DFT results

Compound	Space group	System	Functional	Remark	Result	lab value
Al2CrCl8	Pca2_1, #29	-	r2SCAN+U+rVV10	-	electron DOS mass mde 12 mₑ; 300 K effective density of conduction-band states NC 1.1e+21 cm⁻³; energy of the next same-spin conduction band above the lowest conduction band 0.00 eV; exchange splitting between the conduction band minima of the two spin channels 1.87 eV; hole effective mass mp* 24 mₑ; valence band DOS mass 6.1 mₑ	-
AgIn2SbTe2	I-4m2, #119	-	r2SCAN+rVV10	-	shear modulus 16 GPa; modulus of elasticity 43 GPa	-
Li2PuBr6	P-31m, #162	-	r2SCAN+rVV10 shifted to the HSE06 gap	-	index of refraction at 589 nm for light polarized perpendicular to the c-axis 2.13; refractive index for 589 nm light polarised parallel to the c-axis 2.01	-
Li2Pb9(P4O13)2(P2O7)2	P-1, #2	-	r²SCAN	-	calculated SOC-corrected minimum direct gap 4.07 eV	-
Na3Ag3CdCl8	R-3m, #166	-	r²SCAN	-	minimum cadmium–chlorine bond distance d_min 2.65 angstrom; minimum silver–chlorine bond distance d_min 2.78 angstrom; minimum sodium–chlorine bond distance d_min 2.79 angstrom	-
C12H10Dy2O16	P-1, #2	S-on-O substitution, Wyckoff position 2i (0.19, 0.44, 0.43), chemical potentials set by the decomposition products	r2SCAN+rVV10 with HSE06 band edges	-	ΔEf(q = +2) with the Fermi energy at the VBM -0.02 eV; ΔEf(q = 0) with the Fermi energy at the VBM 1.20 eV; ΔEf(q = -1) with the Fermi energy at the VBM 5.31 eV	-
zinc-blende ZnS	-	-	PBEsol	-	V/N 19.2 Å³/atom	volume 20.51 Å³/atom (diffraction)
CoCuSb	F-43m	-	RPA@PBEsol	doubtful: it includes the strain energy of another functional's geometry	formation energy 0.26 eV per atom	-
ZrNbB4	Pmma, #51	(2,2) superlattice	r²SCAN	-	mean separation ⟨d⟩ between niobium and its 12 closest neighbors 2.487 angstrom	-
KSi2BO6	P212121	-	r²SCAN	-	shear modulus 52.4 GPa; modulus of elasticity 122 GPa; Poisson's ratio ν 0.17; calculated density 2.74 g/cc; B 61.0 GPa; AU 0.15	-
Pb0.933Zn0.067Se	Fm-3m, #225	disordered solid solution	r2SCAN+rVV10	-	enthalpy of mixing 10.2 meV/atom; interaction parameter of mixing Ω_mix 0.326 eV per shared site; calculated density 8.02 g/cc; departure of the cell volume from Vegard's law (positive if larger) 1.8 %	-
Mg2PaOsO8	Cmmm, #65	-	HSE06	-	calculated smallest direct band-gap energy Eg,dir 1.60 eV	-
CsPbInCl6	P312, #149	(0001) in-plane biaxial strain of -0.75%	HSE06	-	calculated min. direct gap 4.809 eV; E(ε) − E(0) 0.420 meV/atom; average in-plane stress (tensile positive) -0.210 GPa	-
Fr2Na3Br5	C2/m, #12	-	r2SCAN+rVV10	-	convex hull distance ΔE_hull 46 meV/atom; calculated density 4.33 g/cc; ΔEf with SOC -1.830 eV per atom	-
MgZr16As15	Im-3m, #229	-	r²SCAN	-	shear modulus 61 GPa; modulus of elasticity 156 GPa	-
Na2CN2	C2/m, #12	(100) surface plane, film thickness 11.8 Å	r2SCAN+D3(BJ)	-	surface IP 4.27 eV	-
PbY2O4	Fd-3m, #227	-	r²SCAN	-	formation energy -3.02 eV per atom	-
CaSbF5	P21/c	-	r²SCAN	-	effective mass of electrons at an angle of 6° to the normal of the (100) plane 0.73 mₑ; effective mass of electrons at an angle of 6° to the crystallographic c axis 1.1 mₑ; me*[010] 1.2 mₑ	-
Pb6SSeTe4	Cm, #8	(100) in-plane biaxial strain of -2%	PBEsol	-	calculated band gap Eg 0.24 eV	-
Mg2V2O7	P-1	Si on V's site, site 2i at 0.36 0.29 0.86	HSE06	-	trap level Et − Ev (0/−1) 1.11 eV; trap depth Ec − Et (0/−1) 3.35 eV	-
MoSi2N4 on HfSe3	-	-	r2SCAN+rVV10 with HSE06 band edges	this method failed a lab check: barrier for holes	barrier height for holes going from the bottom layer to the top layer 0.311 eV	-
Y6In2Ga	P-62m, #189	-	r²SCAN	-	calculated density 5.36 g/cc	-
InAlN2	Pna2_1, #33	neutral In monovacancy	r²SCAN	-	change in net spin moment caused by a single vacancy 3 μ_B	-
MgLa/β-Ga2O3(100) Schottky junction	-	-	r2SCAN with HSE06 band edges	this method failed its lab check	ΦBn 0.08 eV; ΦBp 4.10 eV	-